Calculated properties

cubic RhTi3 [Pm-3m] was studied in PET-OMat-S (machine-learned potential), where its lowest zone-center optical phonon frequency (negative if imaginary) equals 111.7 1/cm.
Within rev-vdW-DF2, rhombohedral Ga4BN4As [R3m] (at 4 GPa) is found to have a mean atomic volume of 12.1 Å^3/atom.
BeZn5Se6 [P3m1] was studied in PET-MAD-S 1.6 (machine-learned potential), where its mean atomic volume equals 21.9 Å^3/atom.
Within r²SCAN+rVV10, orthorhombic SrAgScTe2Se [Cmcm] is found to have an EFG Vzz (Sc) of 1.48 ×10²¹ V/m², an EFG asymmetry parameter η at the Sc site of 0.43, a modulus of the scandium nuclear quadrupole coupling e²Qq/h of 7.88 MHz, a highest pure quadrupole resonance frequency of scandium of 1.66 MHz, an EFG Vzz (Te) of 9.58 ×10²¹ V/m² and an EFG asymmetry parameter η at the Te site of 0.53.
tetragonal NaGaSe2 [I4/mcm] (start: r²SCAN) was studied in G0W0 from r²SCAN, where its min. Eg^dir (G0W0, r2SCAN start) equals 3.31 eV and its G₀W₀/r²SCAN gap difference Eg(direct) − Eg(fundamental) equals 0.14 eV.
Within DFT (r2SCAN), the (001) surface of La3GaOS5 [Pnma] (ending in GaS over S and La) is found to have a perpendicular relaxation of the outermost sulfur atoms away from the slab's central plane of -0.40 Å and a perpendicular relaxation of the outermost gallium atoms away from the slab's central plane of -1.09 Å.
monoclinic Fe2NbBr8 [C2/m] was studied in r²SCAN+U+rVV10, where its hull distance equals 126 meV per atom and its D_calc equals 4.29 g/cm3.
A (112) slab of tetragonal Hf3Si [I4/mmm] (outermost layer Hf3Si, subsurface Hf3Si) was studied in DFT (r2SCAN), where its perpendicular relaxation of the outermost silicon atoms away from the slab's central plane equals -0.03 Å and its perpendicular relaxation of the outermost hafnium atoms away from the slab's central plane equals -0.08 Å.
K2B12F12·4H2O [P-1] was studied in DFT (r2SCAN), where its average Bader volume per K atom equals 20.4 Å^3, its average Bader volume per H atom equals 2.3 Å^3, its average Bader volume per B atom equals 5.7 Å^3, its average Bader volume per O atom equals 19.7 Å^3 and its average Bader volume per F atom equals 16.6 Å^3.
Within DFT (r2SCAN), Sr3Pd7Si2 [R-3m] is found to have an intraband plasma frequency of 3.29 eV, an rms electron group velocity at EF of 4.51 ×10⁵ m/s, a ρλ of 21.8 ×10⁻¹⁶ Ω m², a smallest principal plasma frequency of 2.80 eV, a maximum plasma energy ħω_p of 4.11 eV and a ρλ product along the best axis of 15.7 ×10⁻¹⁶ Ω m².
Magnesium on the tin site in dolomite-type MgSn(BO3)2 was studied in r²SCAN with HSE06 band edges (remark: further charges may be stable), where its unpaired electron number in the q = -1 state equals 1 and its unpaired electron number in the q = -2 state equals 0.00.
Within DFT (r2SCAN), tetragonal PrZn2Al2 [I4/mmm] is found to have a bare intraband plasma frequency ħω_p of 4.89 eV, a smallest eigenvalue of the unscreened plasma frequency tensor of 3.83 eV, a lowest volume plasmon energy Ep of 13.60 eV, a solar absorptance αs (opaque) of 40 %, a luminous transmittance T_lum for a 10 nm thin film of 19 % and a width of the hyperbolic region of 0.00 eV.
orthorhombic La2MgZnTe5 [Cmc2_1] was studied in r²SCAN+rVV10, where its C11 equals 98.6 GPa, its C12 equals 33.8 GPa, its C13 equals 36.9 GPa, its C22 equals 86.3 GPa, its C23 equals 33.9 GPa and its C33 equals 81.3 GPa.
cubic Ag3Cu [Pm-3m] was studied in hybrid DFT (HSE06) (remark: without LO-TO splitting), where its ω_max(Γ) equals 171 1/cm.
Within r²SCAN+rVV10 shifted to the HSE06 gap, monoclinic C10H2F4 [P2_1/c] is found to have a refractive index in the long-wavelength limit of 1.85, an ε∞ of 3.43, a n at 589 nm of 1.95, a long-wavelength Δn of 0.659, a Δn at 589 nm of 0.798 and a reciprocal dispersive power of 11.
trigonal W2Mo4C5Si [P3m1] was studied in r²SCAN+SOC, where its N(E) within ~0.4 eV of EF equals 0.321 states/eV per atom.
TaVMo3 [Cmcm] was studied in DFT (r2SCAN), where its width of the hyperbolic region equals 0.00 eV and its average imaginary part of the interband relative permittivity (800–2500 nm) equals 43.
cubic Sr(NO3)2 [Pa-3] was studied in PBE0, where its mean atomic volume equals 13.4 Å^3/atom. As measured, it has a volume of 13.23 Å³/atom (diffraction).
Within DFT (r2SCAN), Ti2CoSi2 [P4/mbm] is found to have a mean atomic volume of 13.6 Å^3/atom.
cubic Ra3MoO6 [Fm-3m] was studied in DFT (r2SCAN), where its formation energy equals -2.61 eV atom⁻¹.
monoclinic Na3Tl2RuO6 [C2/m] was studied in DFT (r2SCAN), where its μ_0M_s equals 0.079 T and its electron spin polarisation at εF equals -84 %.
monoclinic KNaNbF6 [C2/c] was studied in DFT (r2SCAN), where its net spin moment equals 0.11 μB/atom.
anti-CdI2-type Ag2F was studied in DFT (r2SCAN), where its imaginary part of the interband dielectric function at 0.5 eV equals 0.00, its imaginary part of the interband dielectric function at 0.75 eV equals 0.00, its imaginary part of the interband dielectric function at 1 eV equals 0.00, its imaginary part of the interband dielectric function at 1.25 eV equals 0.00, its imaginary part of the interband dielectric function at 1.5 eV equals 0.00 and its imaginary part of the interband dielectric function at 2 eV equals 0.00.
rhombohedral Zr6CBr12 [R-3] was studied in r²SCAN+rVV10 shifted to the HSE06 gap, where its calculated blueshift of the absorption onset from the bandgap equals 0.10 eV, its threshold energy for direct absorption of 10 per micrometer equals 1.40 eV, its direct absorption coefficient at 589 nm equals 0.18 per μm and its ideal PCE at 0.5 μm absorber thickness (direct transitions only) equals 23.1 %.